Simulation summary

Task: estimate the r²SCAN result for Ca3Zn3In8 (space group Immm, no. 71).
Answer: convex hull distance ΔE_hull 64 meV atom⁻¹, energy of cohesion 2.47 eV/atom, electronic density of states at the Fermi level N(EF) 0.31 per eV per atom, bare Sommerfeld coefficient 10.4 mJ/(mol K²) and calculated density 6.14 g/cm^3

Task: estimate the r²SCAN result for ε-ZrH2 (space group I4/mmm, no. 139).
Answer: αV/3 (300 K) 5.626 ppm/K, Grüneisen parameter at 300 K 1.286, molar heat capacity at constant pressure and 300 K 30.00 J/(mol K) and entropy at 298.15 K 33.72 J/(mol K)
When it is measured, the linear thermal expansion coefficient is 9.3 10⁻⁶/K (polycrystal, 297 to 573 K, X-ray diffraction), the heat capacity is 31 J/(mol K) (single crystal, 298 K) and the standard entropy is 35 J/(mol K) (single crystal, 298 K).

Q: What does r²SCAN+rVV10 give for Rb12PuO7 (space group R-3, no. 148)?
A: The convex hull distance ΔE_hull is 23 meV atom⁻¹, the energy of cohesion is 3.11 eV/atom, the electronic density of states at the Fermi level N(EF) is 0.10 per eV per atom, the bare Sommerfeld coefficient is 4.6 mJ/(mol K²), the calculated density is 2.91 g/cm^3 and the spin-orbit-corrected formation energy per atom is -1.451 eV/atom.

Q: What does PBEsol+DMFT give for ZrMoSi (space group P-62m, no. 189)?
A: The electronic specific-heat coefficient γ is 9.441 mJ/(mol K²).

Q: What does r²SCAN give for CoSn2?
A: The relative formation volume ΔVf/V_elements is -17.8 %, the heat of formation (ΔH_form) is 7.44 kJ/mol and the formation energy relative to competing phases is 9.9 kJ/mol.

Q: What does PBEsol+DMFT give for Mn3Ge (space group P63/mmc)?
A: The electronic specific-heat coefficient γ is 76.56 mJ/(mol K²).
Measurements on Mn3Ge (phase not stated) find a Sommerfeld coefficient of 22.48 mJ/(mol K²) (single crystal, fit over 2-15 K, low-temperature specific heat).

Task: estimate the r²SCAN result for MgIn15Sn4 (space group P4/mmm, no. 123).
Answer: energy of cohesion 2.50 eV/atom, electronic density of states at the Fermi level N(EF) 0.45 per eV per atom, bare Sommerfeld coefficient 21.0 mJ/(mol K²), calculated density 7.04 g/cm^3 and spin-orbit-corrected formation energy per atom 0.036 eV/atom

Q: What does r²SCAN give for La3Ir4Ga7 (space group C2/m, no. 12)?
A: The convex hull distance ΔE_hull is 94 meV atom⁻¹, the energy of cohesion is 5.03 eV/atom, the electronic density of states at the Fermi level N(EF) is 0.47 per eV per atom, the bare Sommerfeld coefficient is 15.5 mJ/(mol K²), the calculated density is 10.25 g/cm^3 and the spin-orbit-corrected formation energy per atom is -0.728 eV/atom.

Q: What does PET-MAD, harmonic, at constant volume, on a structure that the potential relaxed and DFT didn't give for BiAl3Te6 (space group P-31c, no. 163)?
A: The harmonic phonon heat capacity at 298 K calculated with a machine-learned potential is 235 J/(mol K).

Task: estimate the PBEsol+DMFT result for Ti2FeCoAl8 (space group I4/mmm, no. 139) (on the lattice of Mn2FeCoAl8).
Answer: electronic specific-heat coefficient γ 29.83 mJ/(mol K²)

Q: What does PBEsol+DMFT give for LaCoC2 (space group Amm2, no. 38)?
A: The electronic specific-heat coefficient γ is 4.952 mJ/(mol K²).

Task: estimate the r²SCAN result for NaAgCu2Se2 (space group P-3m1, no. 164).
Answer: convex hull distance ΔE_hull 42 meV atom⁻¹, energy of cohesion 3.23 eV/atom, electronic density of states at the Fermi level N(EF) 0.007 per eV per atom, bare Sommerfeld coefficient 0.102 mJ/(mol K²) and calculated density 6.11 g/cm^3

Task: estimate the r²SCAN result for RbEu3F10 (space group Fm-3m, no. 225).
Answer: vibrational entropy at 50 K 39 J/(mol K), vibrational entropy at 100 K 123 J/(mol K), vibrational entropy at 200 K 281 J/(mol K), vibrational entropy at 298 K 400 J/(mol K), vibrational entropy at 600 K 630 J/(mol K) and vibrational entropy at 1000 K 805 J/(mol K)

Q: What does r²SCAN give for Sr2Au5Zn5 (space group Pmmm, no. 47)?
A: The convex hull distance ΔE_hull is 39 meV atom⁻¹, the energy of cohesion is 2.82 eV/atom, the electronic density of states at the Fermi level N(EF) is 0.35 per eV per atom, the bare Sommerfeld coefficient is 9.8 mJ/(mol K²), the calculated density is 10.43 g/cm^3 and the spin-orbit-corrected formation energy per atom is -0.492 eV/atom.

Q: What does r²SCAN give for Cu4CrSe4 (space group I-42m, no. 121)?
A: The constant-volume heat capacity at 50 K is 80.1 J/(mol K), the constant-volume heat capacity at 100 K is 155.7 J/(mol K), the constant-volume heat capacity at 200 K is 202.5 J/(mol K), the constant-volume heat capacity at 298 K is 214.2 J/(mol K), the constant-volume heat capacity at 600 K is 221.4 J/(mol K) and the constant-volume heat capacity at 1000 K is 223.2 J/(mol K).

Q: What does PBEsol+DMFT give for Sc2Ti2CBi2 (001) (space group I4/mmm, no. 139) (14.9 Å film)?
A: The electronic specific-heat coefficient γ is 11.137 mJ/(mol K²).

Task: estimate the r²SCAN result for Ag6CuSe4 (space group I-42m, no. 121).
Answer: convex hull distance ΔE_hull 57 meV atom⁻¹, energy of cohesion 2.93 eV/atom, electronic density of states at the Fermi level N(EF) 0.30 per eV per atom, bare Sommerfeld coefficient 7.9 mJ/(mol K²) and calculated density 7.80 g/cm^3

Task: estimate the r²SCAN result for Yb3OSF5 (space group Pm, no. 6).
Answer: convex hull distance ΔE_hull 42 meV atom⁻¹, energy of cohesion 5.30 eV/atom, electronic density of states at the Fermi level N(EF) 0.23 per eV per atom, bare Sommerfeld coefficient 5.5 mJ/(mol K²) and calculated density 8.20 g/cm^3

Q: What does r²SCAN give for RbK2CeF8 (space group I-4m2, no. 119)?
A: The convex hull distance ΔE_hull is 63 meV atom⁻¹, the energy of cohesion is 4.30 eV/atom, the electronic density of states at the Fermi level N(EF) is 0.60 per eV per atom, the bare Sommerfeld coefficient is 16.9 mJ/(mol K²) and the calculated density is 3.44 g/cm^3.

Q: What does PBEsol+DMFT give for CsRb2RhO4 (space group I-4m2) (-2% uniaxial strain along [001])?
A: The electronic specific-heat coefficient γ is 15.768 mJ/(mol K²).

Task: estimate the r²SCAN result for SrRu4Sb12 (space group Im-3, no. 204).
Answer: convex hull distance ΔE_hull 0.0 meV atom⁻¹, energy of cohesion 3.75 eV/atom, electronic density of states at the Fermi level N(EF) 0.43 per eV per atom, bare Sommerfeld coefficient 17.3 mJ/(mol K²), calculated density 7.92 g/cm^3 and spin-orbit-corrected formation energy per atom -0.360 eV/atom
As measured, it has a Sommerfeld coefficient of 11 mJ/(mol K²) (filled skutterudite, C/T extrapolated to 0 K).

Q: What does r²SCAN give for RbBe2(BO3)F2 (space group R32)?
A: The vibrational entropy at 50 K is 18.9 J/(mol K), the vibrational entropy at 100 K is 51.3 J/(mol K), the vibrational entropy at 200 K is 108.9 J/(mol K), the vibrational entropy at 298 K is 158.4 J/(mol K), the vibrational entropy at 600 K is 275.4 J/(mol K) and the vibrational entropy at 1000 K is 378.0 J/(mol K).

Task: estimate the PBEsol+DMFT result for MgTaRh2 (110) (space group P4/mmm, no. 123) (4.3 Å film).
Answer: electronic specific-heat coefficient γ 7.292 mJ/(mol K²)

Task: estimate the PBEsol+DMFT result for MgRuGa (space group Pmmm, no. 47).
Answer: electronic specific-heat coefficient γ 4.449 mJ/(mol K²)

Q: What does PBEsol+DMFT give for the (001) surface of NbW (space group P4/nmm) (6.5 Å film)?
A: The electronic specific-heat coefficient γ is 8.948 mJ/(mol K²).

Q: What does r²SCAN+rVV10 give for C4H12Cl2FeO4 (space group P2_1/c, no. 14)?
A: The vibrational entropy at 50 K is 30 J/(mol K), the vibrational entropy at 100 K is 90 J/(mol K), the vibrational entropy at 200 K is 196 J/(mol K), the vibrational entropy at 298 K is 283 J/(mol K), the vibrational entropy at 600 K is 494 J/(mol K) and the vibrational entropy at 1000 K is 702 J/(mol K).

Task: estimate the PBEsol+DMFT result for MoCo2 (space group Immm, no. 71) (+3% biaxial strain in the (001) plane, other dimensions held).
Answer: electronic specific-heat coefficient γ 25.128 mJ/(mol K²)

Q: What does r²SCAN give for Ti4MnCo (space group P4/mmm, no. 123)?
A: The convex hull distance ΔE_hull is 62 meV atom⁻¹, the energy of cohesion is 4.58 eV/atom, the electronic density of states at the Fermi level N(EF) is 0.92 per eV per atom, the bare Sommerfeld coefficient is 13.02 mJ/(mol K²) and the calculated density is 5.50 g/cm^3.

Task: estimate the r²SCAN+rVV10 result for amorphous As37Ge31S32 (remark: a learned potential made the glass).
Answer: phonon entropy Sph (T = 300 K) 4.09 k_B per atom and energy of zero-point motion 34.7 meV atom⁻¹

Q: What does r²SCAN give for BaIn5 (space group Cmmm, no. 65)?
A: The convex hull distance ΔE_hull is 149 meV atom⁻¹, the energy of cohesion is 2.62 eV/atom, the electronic density of states at the Fermi level N(EF) is 0.41 per eV per atom, the bare Sommerfeld coefficient is 5.82 mJ/(mol K²) and the calculated density is 6.69 g/cm^3.

Q: What does r²SCAN+rVV10 give for La5Al2Te2 (space group Cmce)?
A: The convex hull distance ΔE_hull is 21 meV atom⁻¹, the energy of cohesion is 4.75 eV/atom, the electronic density of states at the Fermi level N(EF) is 0.67 per eV per atom, the bare Sommerfeld coefficient is 14.13 mJ/(mol K²), the calculated density is 5.79 g/cm^3 and the spin-orbit-corrected formation energy per atom is -1.011 eV/atom.

Task: estimate the r²SCAN result for Ca2La3Ir2 (space group C2/m, no. 12).
Answer: convex hull distance ΔE_hull 28 meV atom⁻¹, energy of cohesion 4.83 eV/atom, electronic density of states at the Fermi level N(EF) 0.74 per eV per atom, bare Sommerfeld coefficient 12.18 mJ/(mol K²), calculated density 6.86 g/cm^3 and spin-orbit-corrected formation energy per atom -0.495 eV/atom